Computed values

r2SCAN meta-GGA gives Fe5RhPd4 [P4/mmm] a V/N of 13.7 Å³/atom.
r²SCAN+SOC predicts that Nb2WMo9 [Immm] has a V/N of 16.0 Å³/atom.
DFT-LDA gives MgAuZn2 [I-4m2, no. 119] a V/N of 15.1 Å³/atom.
r2SCAN meta-GGA predicts that RbKCdO2 [I4mm, no. 107] has a V/N of 22.9 Å³/atom.
r2SCAN meta-GGA gives ZrNbMn2 [P4/mmm] a V/N of 15.1 Å³/atom.
When Cr(C3H6O)2(SCN)2 (P-1) is measured, the volume is 11.87 Å³/atom (121 K, diffraction). r²SCAN+rVV10 gives Cr(C3H6O)2(SCN)2 [P-1, no. 2] a V/N of 11.2 Å³/atom.
As measured, unstrained Fe (Im-3m) has a volume of 11.78 Å³/atom (diffraction). r²SCAN+rVV10 gives hcp iron (+2% uniaxial strain along [1-100]) a V/N of 9.9 Å³/atom.
r2SCAN meta-GGA predicts that Ni4Pt3 [R3, no. 146] has a V/N of 12.9 Å³/atom.
PET-OMat-S (machine-learned potential) predicts that Ta2Al3Sn [Fmmm] has a V/N of 22.2 Å³/atom.
r²SCAN+rVV10 gives FrAuSe2 [P4/mbm] a V/N of 32.9 Å³/atom.
r2SCAN meta-GGA predicts that BaPdCu5P2 [P4/mmm, no. 123] has a V/N of 16.6 Å³/atom.
r2SCAN meta-GGA gives SrPtO3 [Pnma, no. 62] a V/N of 12.5 Å³/atom.
HSE12 gives VPd [Pmma, no. 51] (+0.75% uniaxial strain along [100]) a V/N of 13.8 Å³/atom.
r²SCAN+U predicts that BiCuF6 [Fm-3m, no. 225] has a V/N of 17.4 Å³/atom.
r2SCAN meta-GGA predicts that CuZn3Ga [Cmcm, no. 63] has a V/N of 14.3 Å³/atom.
r2SCAN meta-GGA gives La2Au4GaSn3 [P-4m2, no. 115] a V/N of 23.5 Å³/atom.